Calculated properties

La2FeRu3 (R-3m, rhombohedral) / DFT-r2SCAN / elastic stiffness constant C11 135 GPa / elastic stiffness constant C12 136 GPa / elastic stiffness constant C13 106 GPa / elastic stiffness constant C33 177 GPa / elastic stiffness constant C44 14.7 GPa / elastic stiffness constant C14 1.2 GPa
amorphous In19Sb19Ge13Se49 / r2SCAN+rVV10 (remark: a learned potential made the glass) / specific heat capacity in the harmonic approximation at 100 K 0.202 J g⁻¹ K⁻¹ / specific heat capacity in the harmonic approximation at 150 K 0.233 J g⁻¹ K⁻¹ / specific heat capacity in the harmonic approximation at 200 K 0.247 J g⁻¹ K⁻¹ / specific heat capacity in the harmonic approximation at 250 K 0.254 J g⁻¹ K⁻¹ / specific heat capacity in the harmonic approximation at 300 K 0.258 J g⁻¹ K⁻¹ / specific heat capacity in the harmonic approximation at 400 K 0.262 J g⁻¹ K⁻¹
AgTaW2Mo4 (P4/mmm) / DFT-r2SCAN / mean atomic volume 16 Å³ per atom
rock-salt KBr (Fm-3m) / PET-MAD-S 1.6+D3(BJ) (machine-learned potential) / mean atomic volume 35 Å³ per atom; vs lab value: volume 35.69 Å³/atom (diffraction)